Q: What does r2SCAN give for FeNi8 (space group I4/mmm)?
A: The mean atomic volume is 10.6 Å^3/atom.

Task: estimate the PBEsol result for Cr4PtPdNi2 (space group Cmmm) (at 10 GPa).
Answer: mean atomic volume 11.5 Å^3/atom

Q: What does r2SCAN+rVV10 give for BaMgBiH (space group P3m1)?
A: The mean atomic volume is 26.4 Å^3/atom.

Task: estimate the PBEsol result for Hf2ZnC (space group P63/mmc).
Answer: mean atomic volume 15.9 Å^3/atom

Q: What does r2SCAN+rVV10 give for Li2C2O2N8·4H2O (space group P-1)?
A: The mean atomic volume is 8.8 Å^3/atom.

Task: estimate the AM05 result for Mg2SiGeP4 (space group I-4).
Answer: mean atomic volume 21.8 Å^3/atom

Task: estimate the r2SCAN+rVV10 result for Al2GeSb2 (space group I41md).
Answer: mean atomic volume 28.0 Å^3/atom

Q: What does LDA give for CdSe (space group P63/mmc)?
A: The mean atomic volume is 25.7 Å^3/atom.
Measurements on CdSe (P63mc) find a volume of 28.05 Å³/atom (diffraction).

Task: estimate the PBEsol result for Fe3Si (space group Pm-3n).
Answer: mean atomic volume 10.9 Å^3/atom
Experiment gives Fe3Si (Fm-3m) a volume of 11.24 Å³/atom (diffraction).

Task: estimate the r2SCAN result for YRh3Sn2 (space group P6mm).
Answer: mean atomic volume 19.6 Å^3/atom

Task: estimate the r2SCAN result for AuGa3As2Se2 (space group P-4m2).
Answer: mean atomic volume 23.7 Å^3/atom

Task: estimate the r2SCAN+rVV10 result for TcClF3 (space group P-421m).
Answer: mean atomic volume 15.5 Å^3/atom

Q: What does r2SCAN give for CaY (space group P-3m1)?
A: The mean atomic volume is 37.3 Å^3/atom.

Q: What does r2SCAN give for V6CrFe (space group C2/m)?
A: The mean atomic volume is 12.8 Å^3/atom.

Task: estimate the r2SCAN+rVV10 result for MgSnTe2 (space group P3m1).
Answer: mean atomic volume 33.7 Å^3/atom

Q: What does r2SCAN give for MoRh2Al3 (space group P4/mmm)?
A: The mean atomic volume is 13.8 Å^3/atom.